{"compound": "BaSn2Te3", "space_group": "P-3m1", "system": "+2.4% uniaxial strain along [0001]", "method": "HSE", "volume [Å³ per atom]": 36.2}
{"compound": "HoNiCu₄(201) surface", "space_group": "Cmmm", "system": "without spin polarization", "method": "r²SCAN", "work function Φ [eV]": 4.12}
{"compound": "Cs4CdSc2Cl12", "space_group": "R-3m", "method": "rSCAN", "remark": "doubtful", "average electron effective mass [mₑ]": 2.39}
{"compound": "Na₂Nb₄O₁₁", "space_group": "Cc", "method": "HSE", "calculated min. direct gap [eV]": 4.44, "calculated electronic band gap E_g with SOC included [eV]": 4.25, "lab value": "Na2Nb4O11 (C2/c): band gap = 3.6 eV (powder)"}
{"compound": "HfCuAs2", "space_group": "P4/nmm", "method": "r²SCAN", "real part of the dielectric function at 633 nm": 3.5, "ε″(633 nm)": 20}
{"compound": "Nb₄Rh₃Ir", "space_group": "Pmmm", "method": "r²SCAN", "remark": "metallic, and in good metals electrons carry most of the heat", "B/G ratio": 2.79, "longitudinal acoustic velocity [km/s]": 5.60, "v_t [km/s]": 2.76, "Debye sound velocity v_D [km/s]": 3.10, "Debye characteristic temperature [K]": 368, "minimum lattice thermal conductivity [W/(m·K)]": 0.99}
{"compound": "Ta₈B₁₁", "space_group": "Imm2", "method": "r²SCAN", "volume-normalised absorption cross-section of a small spherical particle in water over 400–700 nm [μm²/μm³]": 12, "volume-normalised absorption cross-section of a small spherical particle in water over 700–1350 nm [μm²/μm³]": 5.2}
{"compound": "I-42m Cu2CdSiTe4(001) on Fm-3m GeTe(100)", "method": "r2SCAN+rVV10", "work of separation per unit area [J/m²]": 0.57, "shortest nearest-neighbour distance across the interface [angstrom]": 2.59, "dipole-induced potential shift at the interface [eV]": 0.03}
{"compound": "Sr₂Mg₃Pd₂", "space_group": "C2/m", "method": "r²SCAN", "zz component of the Sr electric-field-gradient tensor in its principal axis system [×10²¹ V/m²]": -5.05, "EFG asymmetry parameter η at the Sr site": 0.47, "modulus of the strontium nuclear quadrupole coupling e²Qq/h [MHz]": 37.2, "position of the highest-frequency peak in the strontium NQR spectrum [MHz]": 6.09, "zz component of the Pd electric-field-gradient tensor in its principal axis system [×10²¹ V/m²]": -5.73, "EFG asymmetry parameter η at the Pd site": 0.89}
{"compound": "ScHfRh₄Si₂", "space_group": "Amm2", "method": "r²SCAN", "CIE 1976 lightness": 74, "color coordinate a*": 1, "color parameter b*": 4, "metric chroma C*_ab": 4}
{"compound": "KTbS₂", "space_group": "R-3m", "system": "for T = 300 K", "method": "r2SCAN+rVV10", "median free path of the heat carriers [nm]": 25, "v_median of heat-carrying phonons [km/s]": 2.3, "τ_median of heat-conducting phonons [ps]": 11}
{"compound": "NaYGeO₄", "space_group": "Pnma", "method": "r²SCAN", "zz component of the Na electric-field-gradient tensor in its principal axis system [×10²¹ V/m²]": 1.23, "EFG asymmetry parameter η at the Na site": 0.36, "modulus of the sodium nuclear quadrupole coupling e²Qq/h [MHz]": 3.10, "position of the highest-frequency peak in the sodium NQR spectrum [MHz]": 1.58, "zz component of the Y electric-field-gradient tensor in its principal axis system [×10²¹ V/m²]": 7.58, "EFG asymmetry parameter η at the Y site": 0.52}
{"compound": "calcium metagermanate perovskite(120) surface", "space_group": "Pnma", "system": "O-terminated, with O and Ca₂Ge₂O₂ beneath, from the bulk band edges", "method": "r²SCAN", "surface IP [eV]": 7.20}
{"compound": "CuNiCr2O8", "space_group": "C2/m", "method": "r2SCAN+U", "NN Cr–O separation [angstrom]": 1.61, "NN Cu–O separation [angstrom]": 1.91, "NN Ni–O separation [angstrom]": 2.00}
{"compound": "VMn6Al5", "space_group": "Immm", "method": "r²SCAN", "ΔH_f [eV/atom]": -0.29}
{"compound": "ordered Sr₀.₇₅Ca₀.₂₅Al₂", "space_group": "R3m", "method": "r²SCAN", "mean Bader atomic volume of strontium [Å³]": 19.4, "mean Bader atomic volume of calcium [Å³]": 15.2, "mean Bader atomic volume of aluminum [Å³]": 25.2}
{"compound": "Zr₂NbZn₆", "space_group": "P6/mmm", "method": "r²SCAN", "imaginary part of the interband dielectric function at 0.5 eV": 34, "imaginary part of the interband dielectric function at 0.75 eV": 28, "imaginary part of the interband dielectric function at 1 eV": 24, "imaginary part of the interband dielectric function at 1.25 eV": 21, "imaginary part of the interband dielectric function at 1.5 eV": 26, "imaginary part of the interband dielectric function at 2 eV": 19}
{"compound": "Y₄CdAuZn₂", "space_group": "P2/m", "system": "superlattice period 2 + 2", "method": "r²SCAN", "calculated E_gap [eV]": 0.00}
{"compound": "Sc₃FePd₂", "space_group": "P4/mmm", "method": "r2SCAN + spin-orbit coupling", "orbital moment μ_L of Pd for spins parallel to the c axis [μ_B]": 0.000, "palladium orbital moment m_orb for S ∥ a [μ_B]": 0.005}
{"compound": "NiPdPtIn", "space_group": "F-43m", "method": "r²SCAN", "imaginary part of the interband dielectric function at 3 eV": 11, "imaginary part of the interband dielectric function at 5 eV": 7.5}
{"compound": "CoPdSi₄", "space_group": "R-3m", "method": "PET-OMat-S (machine-learned potential)", "B_0 [GPa]": 140}
{"compound": "CsPaTeO₆", "space_group": "Imma", "method": "HSE", "calculated min. direct gap [eV]": 4.00, "calculated electronic band gap E_g with SOC included [eV]": 3.89, "calculated direct band gap with SOC [eV]": 3.89}
{"compound": "ZrRh5Al4", "space_group": "P4/mmm", "method": "r²SCAN", "net magnetic moment μ [μB per atom]": 0.00}
{"compound": "La₂NiRh₃", "space_group": "R-3m", "method": "r²SCAN", "volume [Å³ per atom]": 18.0}